Compound & Space group & System & Method & Remark & Result & experimental value \\
\hline
Y6Te5S & C2/m, No. 12 & - & HSE06 & - & calculated E_gap 0.0 eV & - \\
wolframite-type MnMoO4 & - & - & r²SCANh & - & volume per atom 11 Å3/atom & MnMoO4 (C2/m): volume 14.23 Å³/atom (diffraction) \\
AgMg(110)/B-terminated ScB2(0001) stack & - & - & r²SCAN+rVV10 & - & W_sep 3.33 J/m^2; adhesion work (no more than twice the surface energy of the metal) 2.18 J/m^2; equilibrium wetting angle θeq 0 °; film–substrate separation 1.90 Å & - \\
SrS & Pm-3m & - & r2SCAN & - & energy above the ground-state hull 302 meV per atom; cohesive energy of the solid 4.54 eV per atom; D_calc 4.08 g/cm3 & SrS (Fm-3m): cohesive energy 226 kcal/mol (298 K); SrS (cubic, Fm-3m): density 3.7 g/cm³ (288 K) \\
LaCr2AlO6 & R3, No. 146 & - & HSEsol & not the ground state & elastic stiffness constant C44 103.1 GPa; maximum local spin moment 2.563 μB; ν (Hill average) 0.286; longitudinal wave velocity of the polycrystalline aggregate 7.788 km/s; transverse acoustic velocity vT in polycrystalline form 4.265 km/s; Debye temperature (elastic) 647.5 K & - \\
K2HgSe2 & C2/m & - & r²SCAN+rVV10 & - & DOS effective mass md* of the conduction band 0.46 m_0; 300 K effective density of conduction-band states NC 7.8e+18 per cm³; CB1–CB2 separation 2.16 eV; hole effective mass mh* 1.8 m_0; density of states effective mass of holes 2.0 m_0; 300 K effective density of valence-band states NV 6.9e+19 per cm³ & - \\
Fr4TlBr5 & I4, No. 79 & - & r²SCAN+rVV10 & - & in-plane (ab) electron effective mass 18 m_0; effective mass of electrons along the crystallographic c axis 0.28 m_0 & - \\
Pd15SnB8 & Cm, No. 8 & - & r2SCAN & - & modulus of rigidity 39 GPa; Young's modulus of elasticity 108 GPa & - \\
Mg3Ga & Pm-3m, No. 221 & - & PET-OMat-S (machine-learned potential) & - & volume per atom 20 Å3/atom & - \\
amorphous Al0.49Si0.32Hf0.19O1.276N0.319 & - & - & r²SCAN+rVV10 & a learned potential made the glass; this method failed its lab check; its conductivities tend to be low & Allen-Feldman thermal conductivity at 300 K 0.973 W m-1 K-1; thermal diffusivity α at 300 K 0.424 mm²/s & - \\
TaPd8 & I4/mmm, No. 139 & - & AM05 & - & volume per atom 15 Å3/atom & - \\
ZnGeAsP & Cc, No. 9 & temperature: 300 K & r2SCAN & - & single-grain lattice thermal conductivity κl (a axis, 100 nm grain) 8.0 W m-1 K-1; single-grain lattice thermal conductivity κl (b axis, 100 nm grain) 7.9 W m-1 K-1; κL ∥ c (within one 100 nm grain) 7.8 W m-1 K-1 & - \\
alpha-ZnAl2S4 & - & In_Zn defect & r²SCAN with HSE06 band edges & - & zero-phonon line for hole capture in charge state -1 2.94 eV; structural relaxation energy after a defect of charge -1 captures a hole 0.68 eV; mean phonon energy ħω for hole capture at q = -1 23 meV; ΔEb (classical, nonradiative hole capture, q = -1) 1.90 eV; peak emission energy Eem for hole capture at charge -1 (if radiative) 2.27 eV; luminescence band width at 300 K for capture of a hole by the defect with charge -1 0.45 eV & - \\
Ti2NbRu & P4/mmm & - & r2SCAN & - & Ti 3d contribution to N(EF) in states per eV per Ti atom 0.85; Nb 4d contribution to N(EF) in states per eV per Nb atom 0.83; Ru 4d contribution to N(EF) in states per eV per Ru atom 0.21 & - \\
LiBa2RuO6 & Fm-3m, No. 225 & - & PBEsol & - & calculated E_gap 0.0 eV & - \\
ZnV2O6 & P-1, No. 2 & temperature: 600 K & r2SCAN & - & frequency at 50% cumulative lattice thermal conductivity 66 cm^-1; frequency at 90% cumulative lattice thermal conductivity 544 cm^-1 & - \\
CaMgAsBr & P4/nmm, No. 129 & - & optB88-vdW & without LO-TO splitting & highest phonon wavenumber at q = 0 (without LO–TO splitting) 280 cm^-1 & - \\
LaScFe2Ge2C & Cm, No. 8 & - & r2SCAN & - & C 2p contribution to N(EF) in states per eV per C atom 0.041 & - \\
Mo3As7 & Im-3m, No. 229 & - & r2SCAN & - & interband part of Im ε(ω) at a photon energy of 3 eV 25; interband part of Im ε(ω) at a photon energy of 5 eV 18 & - \\
Ge3Sb4O12 & I-43d, No. 220 & - & r2SCAN & - & electron polaron coupling constant α 3.73; electron polaron stabilization energy 230 meV; electron polaron mass 3.8 m_0; hole polaron coupling constant (Froehlich alpha) 4.70; stabilisation energy of the hole polaron 294 meV & - \\
Mn5ZnGa2 & I4/mmm, No. 139 & (100) surface, 3.8 Å thick film & PBEsol & doubtful & vacuum work function 4.6 eV & - \\
LaOCl/ZrS3 heterobilayer & - & - & r²SCAN+rVV10 & - & interlayer binding energy 12.6 meV/Å^2; interfacial distance 3.33 Å; interface dipole (ID) -0.0254 eV & - \\
Pd4CuAgAu2 & P4/mmm, No. 123 & - & r2SCAN & - & N(EF) including spin-orbit coupling 0.50 per eV per atom & - \\
PbGe2Te3 & Cm, No. 8 & ε_biax = -1% in the (001) plane & r2SCAN & - & lowest optical-branch frequency at the BZ center (negative for an imaginary mode) 46.29 cm^-1 & - \\